Computed values

r2SCAN+rVV10 run on trigonal Ca₉Bi₃N₂ (space group P-3m1) finished: E_form = -1.1 eV atom⁻¹
r2SCAN run on tetragonal Pt₅ZnP (space group P4/mmm) finished: ħω_p = 4.4 eV, root-mean-square Fermi velocity = 0.52 ×10⁶ m/s, logarithmic average phonon frequency ω_log = 11 meV, ħω̄_2 = 15 meV, product λ⟨ω²⟩ of electron-phonon coupling strength and mean-square phonon energy = 76 meV², λ-weighted median phonon energy = 10 meV
r2SCAN run on monoclinic Y₂O₂(O₂) (space group C2/m), electron self-trapping finished: trapping energy = 2.85 eV, level position below the CBM = 4.46 eV, lattice distortion energy = 1.61 eV, barrier height for site-to-site hopping = 0.86 eV
r2SCAN+rVV10 run on orthorhombic Ba₂CrS₄ (space group Pnma) finished: average spin moment per Cr atom including induced moments = 2 μ_B
HSE06 run on triclinic Mg₃Cr₄(PO₄)₆ (space group P-1) finished: magnitude of the largest Cr magnetic moment within atomic spheres = 2.39 μ_B
HSE06 run on hexagonal ZrRh₆Ge₄ (space group P-6m2), neutral germanium vacancy (V_Ge) (9-fold site), 33-atom cell, from the pure elements (remark: doubtful: it includes the strain energy of another functional's geometry) finished: energy of formation = 4.0 eV
HSE06 + spin-orbit coupling run on rhombohedral Sb₂Te₂S (space group R-3m), hole transport finished: Seebeck coefficient α for a doping density of 1e+18/cm³ at 900 K = 32 μV K⁻¹, Seebeck coefficient α for a doping density of 1e+19/cm³ at 900 K = 267 μV K⁻¹, Seebeck coefficient α for a doping density of 1e+20/cm³ at 900 K = 226 μV K⁻¹, Seebeck coefficient α for a doping density of 1e+21/cm³ at 900 K = 111 μV K⁻¹
r2SCAN+U run on trigonal AcUHfO₆ (space group P-31c) finished: saturation magnetization = 0.080 T
r2SCAN run on tetragonal TaP (space group I4₁md) finished: softest optical mode frequency at q = 0 (negative if unstable) = 142.6 cm^-1
DD-RSH-CAM run on tetragonal AgCd₂AlO₄ (space group I-42m), cadmium-site indium (In_Cd) finished: ε(+1/0) − Ev = 2.44 eV, Ec − ε(+1/0) = 0.02 eV
r2SCAN with HSE06 band edges run on chalcopyrite AgAlS₂, aluminum vacancy (V_Al) finished: ε(+2/+1) − Ev = 0.37 eV, Ec − ε(+2/+1) = 2.79 eV, ε(+1/0) − Ev = 0.82 eV, Ec − ε(+1/0) = 2.33 eV, ε(-2/-3) − Ev = 2.12 eV, Ec − ε(-2/-3) = 1.03 eV
HSE06 run on NaCa2IO6 (space group P21/c) finished: high-frequency relative permittivity = 3.05, optical refractive index = 1.75, linear birefringence = 0.023, normal-incidence reflectance below the band gap = 0.074, optical polarizability = 12.3 Å³ per formula unit
r2SCAN run on orthorhombic Sr₃Ca₄Sn₄ (space group Immm) finished: shear modulus = 19.1 GPa, elastic modulus (E) = 47.9 GPa, Poisson ratio = 0.25, ρ = 3.91 g/cm3, bulk modulus −V(∂P/∂V) = 31.5 GPa, universal elastic anisotropy (AU) = 0.99
a hybrid's calculation of manganese's light (HSE06 ΔSCF on r2SCAN+U's structure, scaled to measurement) run on rhombohedral Mg₅S₆ (space group R-3m) finished: luminescence energy of divalent manganese = 1.9 eV
HSE06 run on C14H15BrO (space group P21) finished: theoretical minimum direct band gap = 4.25 eV, theoretical SOC-corrected band gap = 4.25 eV
r2SCAN+rVV10 run on glassy Al₁₆.₉Y₉Si₇.₂Hf₄.₅O₆₂.₃ (remark: a learned potential made the glass) finished: mass density = 4.41 g/cm3